Simulation summary

When orthorhombic ordered Sr1.5Ca1.5Ag2 (space group Amm2) is calculated with DFT (r2SCAN), the volume per atom is 31.8 Å3/atom.
When trigonal Al3As2B3P4 (space group P3m1) is calculated with DFT (LDA), the volume per atom is 16.2 Å3/atom.
We ran r²SCAN+rVV10 on tetragonal LaPbRu (space group P4/nmm) and found that its volume per atom is 25.7 Å3/atom.
We ran hybrid DFT (HSE06) on tetragonal germanium disulfide (GeS2) (space group I-42d) and found that its volume per atom is 24.7 Å3/atom. When it is measured, the volume is 22.88 Å³/atom (diffraction).
We ran DFT (r2SCAN) on CsCl-type HoRh and found that its volume per atom is 19.4 Å3/atom. As measured, HoRh (Pm-3m) has a volume of 19.44 Å³/atom (diffraction).
We ran SevenNet-l3i5 (machine-learned potential) on CoAu5 (space group Cmmm) (remark: not the ground state; doubtful: it relaxed to a cell whose proportions differ from the given one's by over 8%) and found that its volume per atom is 16.8 Å3/atom.
When orthorhombic ordered CuSn0.5Ge0.5O3 (space group Pmm2) (biaxially strained by -1% in the (001) plane) is calculated with rev-vdW-DF2, the volume per atom is 12.1 Å3/atom.
We ran PET-MAD-S 1.6 (machine-learned potential) on Ti2GaN (space group P63/mmc) and found that its volume per atom is 12.9 Å3/atom.